First-principles data

[r²SCAN] Hg3Te2Cl2 (I2_13): D_calc = 7.28 g/cc, decomposition energy (negative if stable) = -47 meV per atom, cohesion energy = 1.75 eV per atom; vs experiment: density = 7.12 g/cm³ (powder)
[PET-OMat-S (machine-learned potential)] zinc-blende cadmium monosulfide (F-43m): E − EWZ = 1.19 meV per atom
[r2SCAN+U] lithium cobalt oxide LiCo2O4 (P2/c): calculated minimum direct band gap = 1.57 eV
[r²SCAN] rock-salt hafnium(III) nitride (Fm-3m): average volume per atom = 11.6 Å3/atom; vs experiment: volume = 11.53 Å³/atom (diffraction)
[HSE06] TlBaBr3 (R-3): calculated minimum direct band gap = 4.35 eV
[PBE] europium molybdenum nitride EuMoN2 (P6_3/mmc): bulk modulus = 213 GPa
[PET-OMAD-S (machine-learned potential)] BeZnS2 (P-4m2), -2.4% uniaxial strain along [100]: strain energy = 3.703 meV per atom, stress along the uniaxial loading direction (positive for tension) = -3.007 GPa
[r2SCAN+rVV10] TiAsSe (P4/nmm): D_calc = 6.36 g/cc, decomposition energy (negative if stable) = 139 meV per atom, cohesion energy = 4.44 eV per atom, DOS at the Fermi level = 0.54 per eV per atom
[r2SCAN+rVV10] BaSb2N4 (P2_1): average volume per atom = 18.4 Å3/atom
[r²SCAN] FeSbO3 (C2/c): D_calc = 4.92 g/cc, decomposition energy (negative if stable) = 49 meV per atom, cohesion energy = 4.64 eV per atom
[r²SCAN] sodium silver molybdenum oxide NaAgMoO4 (Cmcm): D_calc = 4.65 g/cc, cohesion energy = 4.76 eV per atom
[r2SCAN+rVV10] calcium magnesium phosphide Ca5MgP4 (Pmn2_1): average volume per atom = 24.3 Å3/atom